First-principles data

W2Mo8Cr (C2/m) / r2SCAN+rVV10 / average volume per atom: 15.2 Å³ per atom
Hg3SSe2 (P3m1) / r2SCAN+D4 / average volume per atom: 28.0 Å³ per atom
Hg₂GeSe₄ (Fd-3m) / r2SCAN+rVV10 / average volume per atom: 25.4 Å³ per atom; vs measured: Hg2GeSe4 (I-4): volume = 25.93 Å³/atom (diffraction)
Ca₃SF₃ (R-3) / r2SCAN / average volume per atom: 18.2 Å³ per atom